| Crystal | Space group | Theory | Average linear thermal expansion coefficient at 300 K [ppm/°C] | Mean Gruneisen parameter ⟨γ⟩ (300 K) | CP(T = 300 K) [J/(mol K)] | Third-law entropy at 298.15 K [J/(mol K)] | experiment |
|---|---|---|---|---|---|---|---|
| GaN | Cmc21 | PET-OMAD-S (machine-learned potential) | 4.123 | 0.861 | 35.96 | 33.86 | GaN (P63mc): standard entropy 36.5 J/(mol K) (powder, 298 K, heat-capacity calorimetry); GaN (hexagonal, P63mc): linear thermal expansion coefficient 5.59 10⁻⁶/K (used for in-plane mismatch); GaN (wurtzite, P63mc): heat capacity 35.3 J/(mol K) (300 K) |